First-principles data

With DFT-r2SCAN, we obtain for the (0001) ZrTi3Cr2Mn3Fe3 surface [P3m1] a surface energy of 2.36 J/m². With BEEF-vdW, we obtain for Sb substituting for Bi (9-fold site) in Ba7Bi3O2 [I4/mmm] (1 in 6) a density of states within about 0.4 eV of the Fermi level of 0.479 states/eV per atom. With r2SCAN+rVV10, we obtain for the AuIn2 (111)/1L-PtSe2 contact a unrelaxed work of separation of 0.616 J/m², a spacing of 2.55 Å, a work function of the contact of 4.22 eV and a change of vacuum level on adding the sheet of 0.626 eV. With r2SCAN+rVV10, we obtain for WVSe2Te2 [P3m1] a net moment of 0.16 μB per atom. Calculations on Sr2Mg3Pd2 [C2/m] with DFT-r2SCAN yield an absorption of a small sphere in water (400 to 700 nm) of 36 μm²/μm³ and an absorption of a small sphere in water (700 to 1350 nm) of 4.7 μm²/μm³. With DFT-r2SCAN, we obtain for cobalt sulfoantimonide (CoSbS) [P2_13] a volume of 16.5 Å³ per atom. When CoSbS (Pmn21) is measured, the volume is 17.15 Å³/atom (diffraction). Calculations on Y2Rh2Al [Immm] with DFT-r2SCAN yield a colour CIELAB (L*) of 74, a colour CIELAB (a*) of 6, a colour CIELAB (b*) of 1 and a colour CIELAB (C*) of 6. With r2SCAN+rVV10, we obtain for a film of rhombohedral GeTe (11-20) on MoSe2 (0001) a work of separation of 0.29 J/m², a shortest distance across of 3.54 Å and an interface dipole of -0.05 eV.